Compound, Symmetry, System, Method, Remark, Result, expt.
Hg2ZnS3, P3m1, holes, r²SCAN with spin–orbit coupling, "The undoped crystal's own electrons and holes change the coefficient by 10 μV/K or more up to 10¹⁹ per cm³ at 600 K and up to 10¹⁹ at 900 K, and the second set's often at heavier doping and lower temperature too. Those values, of which some even have their sign reversed, hang on the gap, and on giving electrons and holes the same relaxation time. r2SCAN usually makes a gap too narrow. HSE06 gives these bands a gap of 0.97 eV", thermopower at 900 K for a doping level of 1e+18 cm⁻³ -143 μV K⁻¹; thermopower at 900 K for a doping level of 1e+19 cm⁻³ 132 μV K⁻¹; thermopower at 900 K for a doping level of 1e+20 cm⁻³ 289 μV K⁻¹; thermopower at 900 K for a doping level of 1e+21 cm⁻³ 123 μV K⁻¹, -
Li5N, C2/c, -, DFT-r2SCAN, -, mass per unit volume 0.99 g/cm^3; decomposition energy (negative if stable) 14 meV/atom; cohesive energy 2.40 eV/atom; DOS at EF 0.21 per eV per atom, -
C5H8CuO5, P2_1/c, -, r²SCAN+rVV10, -, ratio of bulk modulus to shear modulus 1.99; longitudinal sound velocity vL 4.38 km s⁻¹; shear-wave speed cs 2.40 km s⁻¹; vm 2.68 km s⁻¹; characteristic Debye temperature Θ 390 K; amorphous limit of the lattice thermal conductivity 1.2 W m⁻¹ K⁻¹, -
Na2AlBO4, I-4, -, DFT-r2SCAN, -, mass per unit volume 2.98 g/cm^3; decomposition energy (negative if stable) 49 meV/atom; cohesive energy 5.49 eV/atom, -
Pb2GeSn, Pmm2, -, DFT-PBEsol, -, softest optical mode frequency at q = 0 (negative if unstable) 10.25 cm⁻¹, -
C32H32CuN2O10, P-1, -, r²SCAN+rVV10, -, N local moment 0.05 μB; Cu local moment 0.64 μB, -
Na2S2O6·2H2O, Pnma, "(011) surface, ending in O over O and Na, from the bulk band edges", DFT-r2SCAN, -, surface electron affinity χ 1.36 eV, -
CuGa3P2Se2, P-4m2, at 300 K, DFT-r2SCAN, -, κL along a 13 W m⁻¹ K⁻¹; κph ∥ b 13 W m⁻¹ K⁻¹; lattice thermal conductivity along the c axis 6.8 W m⁻¹ K⁻¹, -
NiTi2O5, Cmcm, -, r²SCAN+U, -, ratio of bulk modulus to shear modulus 2.48; longitudinal sound velocity vL 8.15 km s⁻¹; shear-wave speed cs 4.17 km s⁻¹; vm 4.67 km s⁻¹; characteristic Debye temperature Θ 619 K; amorphous limit of the lattice thermal conductivity 1.8 W m⁻¹ K⁻¹, -
(N2H5)4(P4O12), P-1, -, r²SCAN+rVV10, -, hole mass along an axis tilted 18° from [01−1] 5.6 m_e; effective mass of holes at 13° to the bc-plane normal 11 m_e, -
SrPd4In6, I-42m, -, DFT-r2SCAN, -, Sr-site Vzz 5.66 ×10²¹ V/m²; EFG asymmetry parameter η at the Sr site 0.00; absolute value of eQV_zz/h at the strontium nucleus 41.7 MHz; max. NQR freq. (Sr) 6.95 MHz; Pd-site Vzz -4.11 ×10²¹ V/m²; EFG asymmetry parameter η at the Pd site 0.93, -
C19H15NO6S4, P-1, at 0.5 GPa, HSE06+D3(BJ), doubtful: the cell isn't fully relaxed, theoretical band gap 1.65 eV, -
SrNbV2O8, P-3m1, -, r²SCAN+U, -, magnetization 0.064 T; Fermi-level spin polarization 100 %, -
YSc3O6, Ia-3, "oxygen vacancy, in the growth that favours it most", r²SCAN with HSE06 band edges, further charges may be stable, formation energy ΔEf with the Fermi level at the center of the bandgap -1.37 eV, -
C13H12N4O, P2_1, -, r²SCAN+rVV10 shifted to the HSE06 gap, -, direct absorption edge (α = 1 μm⁻¹) 4.61 eV; theoretical absorption edge offset above Eg 0.06 eV; direct absorption edge (α = 10 μm⁻¹) 4.63 eV; α at 589 nm (direct transitions only) 0.00 per μm; ideal solar cell efficiency for a 0.5 μm thick absorber with direct absorption only 0.0 %, -
hexagonal Pd2Si (10-10)/M'-GdTaO4 (11-1) junction, -, -, r²SCAN+rVV10, this method failed a lab check: work of separation, interfacial work of separation 1.22 J m⁻², -
ordered Hf0.5Ti0.5N, P4/mmm, -, DFT-r2SCAN, -, plasma energy ħω_p (r2SCAN) 7.89 eV; electrical resistivity of a square nanowire 8 nm wide at room temperature (r2SCAN) 24.9 μΩ cm; Ziman resistivity ρe-ph at T = 77 K (r²SCAN) 3.03 μΩ cm; r2SCAN Drude scattering time τ at room temperature 3.4 fs; phonon-limited (1/ρ)(dρ/dT) at room temperature from r2SCAN 0.392 % per K; resistivity anisotropy ρ_max/ρ_min (r2SCAN) 1.24, -
BaCu2Se2, Pnma, "Br on Se's site, site 4c at 0.34 0.25 0.46", r²SCAN with HSE06 band edges, further charges may be stable, charge-state transition level (+1/0) referenced to the VBM 1.68 eV; charge-state transition level (+1/0) under the CBM 0.01 eV, -
Tl2SrPb2Se4, C2/m, -, SevenNet-l3i5 (machine-learned potential), doubtful: it relaxed to a cell whose proportions differ from the given one's by over 8%, softest optical mode frequency at q = 0 (negative if unstable) 12.72 cm⁻¹, -
KLi2Cu3As2, R-3m, -, DFT-r2SCAN, -, number of 4p electrons per arsenic atom in filled states 4.4; centroid of the occupied As 4p PDOS (E_VBM = 0) -2.65 eV, -
Mg5Rh4Cu, P4/mmm, -, DFT-r2SCAN, -, Rh 4d contribution to N(EF) in states per eV per Rh atom 0.52; Cu 3d contribution to N(EF) in states per eV per Cu atom 0.044, -
CuZn2AlSe4, I-42m, -, DFT-HSE06, -, theoretical band gap 2.24 eV, -
BaRh4B4, P4_2/n, -, DFT-r2SCAN, -, ρλ along the worst axis 30.3 ×10⁻¹⁶ Ω m², -
Y3NiZn2, Pnma, -, DFT-r2SCAN, -, enthalpy of formation -0.35 eV/atom, -
Sc4AsTe3, Cmmm, -, DFT-r2SCAN, -, R(450 nm) 26 %; R(550 nm) 28 %; R(633 nm) 27 %; R(650 nm) 27 %, -
Ba2SiS4, Pnma, -, DFT-HSE06, -, theoretical direct band gap 4.10 eV; theoretical Eg (with SOC) 4.08 eV, -
SrCaAgMg, P21/m, -, DFT-PBEsol, -, N(E) within ~0.4 eV of EF 0.716 states/eV per atom; ΔE vs. Pm order -26.37 meV/atom, -
BiPd2Se3, P-3m1, -, DFT-r2SCAN, -, colour parameter L* 81; CIELAB a* 1; CIELAB b* 2; chroma C* 2, -
ScVO4, P2/c, -, DFT-PBEsol, -, V/N 10.1 Å³ per atom, ScVO4 (I41/amd): volume = 11.72 Å³/atom (diffraction)
TiV3O8, Cc, -, r²SCAN+U and HSE06, signs depend on the cell's orientation, piezoelectric charge coefficient d31 0.4 pC/N; piezoelectric charge coefficient d32 -2.1 pC/N; piezoelectric charge coefficient d33 2.0 pC/N; piezoelectric charge coefficient d35 -2.1 pC/N, -
CdCoO3, Pnma, -, DFT-r2SCAN, -, bulk modulus 135 GPa, -
D022 TiAl3, I4/mmm, -, DFT-r2SCAN, -, "ħω_p (intraband, unscreened) 4.41 eV; minimum unscreened plasma energy over polarizations 4.14 eV; energy of the lowest-lying plasmon 16.69 eV; percentage of solar radiation absorbed by an opaque slab 47 %; luminous transmittance of a 10 nm thick film 15 %; hyperbolic window width 0.00 eV", -